## MnZn<sub>4</sub>Cd<sub>2</sub> in I4/mmm, tetragonal
DFT (PBEsol) results
remark: not the ground state
net spin moment: 0.0 μ_B/atom

## KCo<sub>2</sub>ScF<sub>8</sub> in C2/m, monoclinic
r2SCAN+U results
net spin moment: 0.0 μ_B/atom

## Cr2Se2ClI in Pmm2, +3% biaxial strain in the (001) plane, other dimensions held
LDA+U results
net spin moment: 1.0 μ_B/atom

## Ti2B3O8 in C2
r2SCAN+U results
net spin moment: 0.0 μ_B/atom

## Ta<sub>2</sub>WFe in P4/mmm, tetragonal, opposite spins on successive (100) layers
BLYP+SOC results
net spin moment: 0.0 μ_B/atom

## AgCuNpCl<sub>6</sub> in P-31c, trigonal
r2SCAN+U+rVV10 results
net spin moment: 0.3 μ_B/atom

## CeZnZr3N6 in Cmc21
DFT (r2SCAN) results
net spin moment: 0.0 μ_B/atom

## UAsTe in I4/mmm, tetragonal
PBEsol+SOC results
remark: doubtful
net spin moment: 0.5 μ_B/atom
experimental value: saturation moment per atom 0.43 μB (magnetization)

## Cu2Mo2O5 in P2/m
DFT (r2SCAN) results
net spin moment: 0.0 μ_B/atom

## Fe<sub>2</sub>NiPb in F-43m, cubic
optB88-vdW results
net spin moment: 1.3 μ_B/atom

## LiAgPu2S4 in P2/m
DFT (r2SCAN) results
net spin moment: 1.2 μ_B/atom

## La<sub>3</sub>MoO<sub>7</sub> in Pmn2<sub>1</sub>, orthorhombic
r2SCAN+U results
net spin moment: 0.1 μ_B/atom

## Na3Tl3VBr8 in R-3m
r2SCAN+U+rVV10 results
net spin moment: 0.2 μ_B/atom

## PaHTeI in R3m, rhombohedral
r2SCAN+rVV10 results
net spin moment: 0.2 μ_B/atom

## ZrNi<sub>12</sub>Al<sub>3</sub> in P4/mmm, tetragonal
DFT (r2SCAN) results
net spin moment: 0.1 μ_B/atom

## Lu<sub>2</sub>Cu<sub>3</sub>FeO<sub>6</sub> in C2/m, monoclinic
r2SCAN+U results
net spin moment: 0.0 μ_B/atom